{"compound": "Sn₇S₂Se₂Te₃", "space_group": "#166", "method": "PET-OMat-S (machine-learned potential)", "elastic stiffness constant C44 [GPa]": 38.92, "Poisson's ratio (Hill)": 0.290, "vL (polycrystal) [km s⁻¹]": 3.583, "transverse elastic wave velocity in the polycrystal [km s⁻¹]": 1.949, "Debye characteristic temperature from elastic data [K]": 210.8}
{"compound": "Pb₃ZrTi₂O₉", "space_group": "#8", "system": "H interstitial defect (Hᵢ)", "method": "r²SCAN with HSE06 band edges", "transition level ε(+/-) measured from the VBM [eV]": 2.98, "transition level ε(+/-) measured down from the CBM [eV]": 0.40}
{"compound": "BiSeO", "space_group": "#139", "method": "SevenNet-0 (machine-learned potential)", "frequency of the lowest Γ-point optical mode (negative values denote imaginary frequencies) [cm⁻¹]": 47.25}
{"compound": "Y₂Pd₄Pt₂B", "space_group": "#139", "method": "r2SCAN", "Vzz(Y) [×10²¹ V/m²]": 3.20, "asymmetry parameter η of the Y EFG tensor": 0.00, "Vzz(Pd) [×10²¹ V/m²]": -6.79, "asymmetry parameter η of the Pd EFG tensor": 0.90, "magnitude of the Pd quadrupole coupling constant [MHz]": 108, "highest ν_NQR(Pd) [MHz]": 29.1}
{"compound": "CaHf₂(CN₂)₂N₂", "space_group": "#166", "method": "HSE06", "calculated Eg (direct) [eV]": 3.82, "calculated Eg^SOC [eV]": 3.75}
{"compound": "MgAl2TeO6", "space_group": "C2/c", "system": "at 600 K", "method": "r2SCAN", "50% thermal conductivity accumulation frequency at 100 nm grain size [cm⁻¹]": 84, "90% thermal conductivity accumulation frequency at 100 nm grain size [cm⁻¹]": 341}
{"compound": "Sc4Ge2O", "space_group": "I4/mmm", "system": "(100) surface, 8.3 Å film", "method": "r2SCAN", "D(E) averaged from about 0.2 eV below to about 0.2 eV above EF [states/eV per atom]": 0.943}
{"compound": "NbAgCo₃Ni", "space_group": "#160", "system": "ε_biax = +1.5% in the (0001) plane", "method": "CHGNet 0.3.0 (machine-learned potential)", "frequency of the lowest Γ-point optical mode (negative values denote imaginary frequencies) [cm⁻¹]": -54.90}
{"compound": "BeMnSi₂O₆", "space_group": "#15", "method": "r²SCAN+U shifted to the HSE06 gap", "long-wavelength index of refraction": 1.65, "optical dielectric constant": 2.73, "refractive index at 589 nm": 1.67, "long-wavelength Δn": 0.024, "Δn at 589 nm": 0.024, "Vd": 70}
{"compound": "NaZnAsO₄ (sodium zinc arsenate)", "space_group": "#82", "method": "PBEsol", "calculated minimum direct energy gap [eV]": 3.137}
{"compound": "HgBiSb", "space_group": "#12", "system": "(100) facet", "method": "r²SCAN+rVV10", "work function φ [eV]": 4.16}
{"compound": "C₁₁H₉AuCl₃N", "space_group": "#2", "method": "HSE06", "calculated Eg (direct) [eV]": 2.62, "calculated Eg^SOC [eV]": 2.67, "calculated spin-orbit-corrected direct band-gap energy [eV]": 2.67}
{"compound": "Sr₂YPt₉", "space_group": "#166", "method": "r2SCAN", "n(Y 4d) per atom summed over filled states": 1.8, "normalized first moment of the occupied Y 4d projected density of states about EF [eV]": -3.25, "n(Pt 5d) per atom summed over filled states": 9.1, "normalized first moment of the occupied Pt 5d projected density of states about EF [eV]": -3.31}
{"compound": "Be₃(PO₄)₂·2H₂O", "space_group": "#15", "method": "r2SCAN", "electron mass 15° off the [10−1] direction [m0]": 0.54, "conduction-band effective mass along b [m0]": 0.55, "electron mass 14° off the [101] direction [m0]": 0.58}
{"compound": "Ga2SiTe", "space_group": "I-42d", "method": "r2SCAN", "n (E ⊥ c)": 3.506, "refractive index for polarisation parallel to the c-axis": 3.468}
{"compound": "YZr₄Ru₅", "space_group": "#123", "system": "(101) facet, film thickness 9.6 Å", "method": "r2SCAN", "calculated band gap [eV]": 0.00}
{"compound": "TaV₂Al", "space_group": "#123", "method": "r2SCAN", "calculated band gap [eV]": 0.00}
{"compound": "Sr2SCl2", "space_group": "C2/m", "method": "r²SCAN+D3(BJ)", "average volume per atom [Å³ per atom]": 29.7}
{"compound": "brannerite-type cadmium metavanadate", "system": "F substitutional on O (F_O), 4i site at (0.33, 0, 0.87), under the growth conditions most favorable for the defect", "method": "r²SCAN with HSE06 band edges", "remark": "further charges may be stable", "defect formation energy at the valence band maximum (q = +1) [eV]": -2.23, "defect formation energy at the valence band maximum (q = 0) [eV]": 0.13}
{"compound": "MoS₂(0001) (R3m) with a PrCd(111) (Pm-3m) overlayer", "method": "r²SCAN+rVV10", "remark": "this method failed a lab check: work of separation", "separation work [J/m²]": 1.19}
{"compound": "YMoN3", "space_group": "Ama2", "method": "r2SCAN", "Psp [μC cm⁻²]": 11.8, "barrier height for polarisation switching, upper bound [meV atom⁻¹]": 32.9, "potential-well depth of the polar phase (upper limit) [meV atom⁻¹]": 23.7, "intrinsic coercive field Ec (upper bound) [MV/cm]": 101, "excess energy of the non-polar reference phase over the polar crystal [meV atom⁻¹]": 23.7}
{"compound": "SiO₂ (silicon dioxide)", "space_group": "#182", "measured": "SiO2 (α-quartz, P3121): electronic permittivity = 2.4", "method": "PBEsol", "remark": "doubtful: the cells may differ in a second way, such as a distortion that only some of them made, so their differences needn't come from the stated change", "mean clamped-ion dielectric constant": 2.177}
{"compound": "Sc₅SiTe₅", "space_group": "#12", "method": "r²SCAN+rVV10", "bandwidth of hyperbolic dispersion [eV]": 0.00, "average interband ε₂ between 800 and 2500 nm": 5.4}
{"compound": "BaVO₃(IO₃)", "space_group": "#1", "method": "r²SCAN shifted to the HSE06 gap", "n(589 nm) nearly ⊥ ab": 1.89, "index of refraction at 4° to the a-axis for a wavelength of 589 nm": 2.15, "n (λ = 589 nm, E at 21° to b)": 2.22}
{"compound": "Ca₃EuV₄O₁₂", "space_group": "#6", "method": "r²SCAN+U", "plasma energy ħω_p [eV]": 1.26, "RMS Fermi velocity [×10⁵ m/s]": 1.51, "product of resistivity and mean free path [×10⁻¹⁶ Ω m²]": 78.2, "minimum plasma energy ħω_p [eV]": 0.05, "plasma frequency along the direction where it is highest [eV]": 1.68, "figure of merit ρλ along the optimal transport axis [×10⁻¹⁶ Ω m²]": 39.6}
{"compound": "monoclinic lithium metaborate", "measured": "volume = 9.26 Å³/atom (diffraction)", "method": "r2SCAN", "average volume per atom [Å³ per atom]": 9.2}
{"compound": "Ba₃CaPd", "space_group": "#221", "method": "r2SCAN", "Ba 5d PDOS at EF (states/eV/Ba atom)": 0.67, "Ca 3d PDOS at EF (states/eV/Ca atom)": 0.51, "Pd 4d PDOS at EF (states/eV/Pd atom)": 0.032}
{"compound": "SrLa₂Se₂F₄", "space_group": "#139", "system": "lattice parameters set to SrLa₂S₂F₄ values", "method": "r2SCAN", "frequency of the lowest Γ-point optical mode (negative values denote imaginary frequencies) [cm⁻¹]": 71.08}
{"compound": "Ca₂Si(001) (Pnma) with a BaTe(100) (Fm-3m) overlayer", "method": "r²SCAN+rVV10", "separation work [J/m²]": 0.648, "smallest cross-interface atomic separation [Å]": 3.13, "interface dipole [eV]": -0.171}
{"compound": "Hf₂In₄Sn", "space_group": "#127", "system": "(110) facet", "method": "PBEsol", "surface energy σ [J/m²]": 1.18}
{"compound": "Zr2VSi", "space_group": "P4/n", "method": "r2SCAN", "ΔHf [eV per atom]": -0.57}
{"compound": "LaNiAsO", "space_group": "#129", "method": "r2SCAN", "bandwidth of hyperbolic dispersion [eV]": 0.95, "average interband ε₂ between 800 and 2500 nm": 1.4}